DFT results

r²SCAN gives orthorhombic MgZnGa2 (Pnma) a D(E_F) of 0.26 per eV per atom.

r²SCAN predicts that monoclinic CaMg2Al2N4 (Cm) (at 300 K) has a frequency at 50% cumulative lattice thermal conductivity of 107 cm⁻¹ and a frequency at 90% cumulative lattice thermal conductivity of 335 cm⁻¹.

r2SCAN+rVV10 predicts that tetragonal RbK2SeF (P4/mmm) has an electron occupation of the 2p subshell per fluorine atom of 5.8 and a normalized first moment of the occupied F 2p projected density of states about the VBM of -4.48 eV.

r²SCAN gives tetragonal NaYSn2O6 (P4/mmm) (on the lattice of NaLaSn2O6) a calculated lowest direct band-gap energy E_dir of 2.889 eV.

r2SCAN+rVV10 predicts that a neutral missing Al atom (VAl) in rhombohedral CdAlBiTe (R3m) (Al-rich) has a defect formation enthalpy ΔH_f of 2.21 eV.

r²SCAN gives triclinic Ge5Si11 (P1) a shear modulus of 65 GPa and a tensile modulus of 158 GPa.

r2SCAN+rVV10 with HSE06 band edges gives H at an interstitial site (H_i) in tetragonal CsAgO (I4/mmm) (in the growth that favours it most) a defect formation energy of the +1 charge state for E_F at the valence band edge of 0.32 eV and a defect formation energy of the -1 charge state for E_F at the valence band edge of 4.63 eV.

r2SCAN+rVV10 predicts that rhombohedral Mg3Bi2 (R-3c) has a C11 of 79.3 GPa, a C12 of 37.1 GPa, a C13 of 12.8 GPa, a C33 of 53.6 GPa, a C44 of 14.2 GPa and a C14 of 4.0 GPa.

r²SCAN gives tetragonal La3Pd7Ge2 (I4/mmm) an electron occupation of the 5d subshell per lanthanum atom of 2.1, a normalized first moment of the occupied La 5d projected density of states about E_F of -2.73 eV, an electron occupation of the 4f subshell per lanthanum atom of 0.2, a normalized first moment of the occupied La 4f projected density of states about E_F of -2.48 eV, an electron occupation of the 4d subshell per palladium atom of 9.3 and a normalized first moment of the occupied Pd 4d projected density of states about E_F of -3.18 eV.

r²SCAN gives trigonal RbHgGaF6 (P312) a valence-band separation E_v1 − E_v2 of 0.00 eV.

r²SCAN predicts that TiFe2Zn (Fm-3m) has a magnetic moment per atom of 0.96 μ_B/atom.

In the lab, unstrained WO3 (P21/c) shows a volume of 13.22 Å³/atom (diffraction). HSE predicts that monoclinic WO3 (P21/c) (-1% uniaxial strain along [100]) has a V/N of 13.8 A^3/atom.